First-principles data

When Cs4ZnAs2 (R-3m) is calculated with r2SCAN+rVV10, the E_f is -0.60 eV atom⁻¹. When BeZnS2 (P-4m2) (-3.6% uniaxial strain along [100]) is calculated with GGA-PBEsol, the lowest optical phonon frequency at Γ (imaginary shown as negative) is 138.5 cm-1, the average lattice thermal conductivity at 300 K is 31.57 W/m-K, the lattice thermal conductivity perpendicular to the c axis at 300 K is 34.71 W/m-K, the lattice thermal conductivity parallel to c (300 K) is 25.31 W/m-K and the κl,avg (300 K, no isotope scattering) is 35.20 W/m-K. When HgIn₃ (Pm3̄m) is calculated with r²SCAN, the density ρ is 8.84 g/cc, the cohesive energy (E_coh) is 1.90 eV atom⁻¹ and the electronic DOS g(EF) is 0.41 per eV per atom. When ordered LiSr₀.₅Ca₀.₅H₃ (Fm3̄m) is calculated with r2SCAN+rVV10, the density ρ is 2.42 g/cc, the energy relative to the most stable decomposition products is 21 meV per atom and the cohesive energy (E_coh) is 2.74 eV atom⁻¹. When ZrZnGa (Cmmm) is calculated with r²SCAN, the density ρ is 7.22 g/cc, the energy relative to the most stable decomposition products is 74 meV per atom, the cohesive energy (E_coh) is 3.82 eV atom⁻¹ and the electronic DOS g(EF) is 0.36 per eV per atom. When zinc-blende ZnS (F4̄3m) (-3% uniaxial deformation along [001]) is calculated with DFT-LDA, the theoretical direct band gap is 2.094 eV. Experimentally, unstrained ZnS (sphalerite, F-43m) has a band gap of 3.6 eV. We ran r²SCAN on TaOs (Pm3̄m) and found that its net magnetization is 0.00 μ_B/atom. We ran r²SCAN on CuTiS2 (P-3m1) and found that its (ρλ)_ab is 9.194 10⁻¹⁶ Ω m² and its out-of-plane (c-axis) ρλ product is 41.46 10⁻¹⁶ Ω m². When Fe₃VO₆ (Cm) is calculated with r2SCAN+U+rVV10, the density ρ is 4.76 g/cc and the energy relative to the most stable decomposition products is 60 meV per atom. When RuPtBe₂ (Fm3̄m) (wavelength: 633, thickness: 10) is calculated with GGA-PBEsol, the lowest principal plasma energy is 7.79 eV, the R(633 nm) is 63 %, the localised surface plasmon Q factor (−ε1/ε2) for 633 nm light is 0.78, the lightness L* is 77, the redness (a*) is 9 and the colour coordinate b* is 12. We ran HSE on bismoclite (bismuth oxychloride) and found that its V/N is 19.9 Å³/atom. Measurements on it find a volume of 18.49 Å³/atom (293 K, diffraction). When CsPb2Ta3O10 (Amm2) is calculated with r²SCAN, the electron effective mass is 0.62 mₑ. We ran HSE on CdHSeF (P6cc) and found that its theoretical band gap is 1.70 eV. When Sr4Mn7As6Se2 (Cm) is calculated with r2SCAN+rVV10 (remark: the magnetic order is undecided), the largest site-resolved magnetic moment is 4.16 Bohr magnetons, the saturation magnetisation μ_0M_s is 0.00 T and the min(E_non-FM) − EFM is -283 meV per magnetic atom. When the (10-10) surface of TiWGe (P-62m) (6.1 Å film) is calculated with GGA-PBE, the theoretical band gap is 0.00 eV. When NaMnP (Pnma) is calculated with r2SCAN+rVV10, the largest site-resolved magnetic moment is 3.89 Bohr magnetons, the saturation magnetisation μ_0M_s is 0.00 T and the min(E_non-FM) − EFM is -388 meV per magnetic atom. Experiment gives NaMnP (P4/nmm) an ordered moment of 3.63 μB (powder, for Mn, 15 K, neutron diffraction). We ran HSEsol on rock-salt barium telluride (ε_biax = -1% in the (001) plane) and found that its theoretical direct band gap is 2.536 eV. We ran r²SCAN on Ni₄PdPt (Amm2) and found that its density ρ is 12.14 g/cc, its energy relative to the most stable decomposition products is 30 meV per atom, its cohesive energy (E_coh) is 4.77 eV atom⁻¹ and its electronic DOS g(EF) is 1.24 per eV per atom. We ran r²SCAN on KNa₂Nb₂O₂(PO₄)₃ (C2/c) and found that its theoretical band gap is 2.80 eV. When WMoSi (R3m) is calculated with GGA-PBEsol, the lowest optical phonon frequency at Γ (imaginary shown as negative) is 54.26 cm-1. We ran DD-r2SCANH with spin-orbit coupling on Na₃AlSb₂ (Ibam) and found that its theoretical band gap is 1.32 eV. When Sb₄TeSe₂ (R3̄m) is calculated with r2SCAN+D4, the net magnetization is 0.00 μ_B/atom. We ran r²SCAN on Na₂LiAlF₆ (P2₁/c) and found that its V/N is 10.3 Å³/atom. Experimentally, it has a volume of 10.65 Å³/atom (diffraction). When PtTe (P6̄m2) (fixed ZrTe cell) is calculated with r²SCAN, the (ρλ)_ab is 10.77 10⁻¹⁶ Ω m² and the out-of-plane (c-axis) ρλ product is 7.821 10⁻¹⁶ Ω m².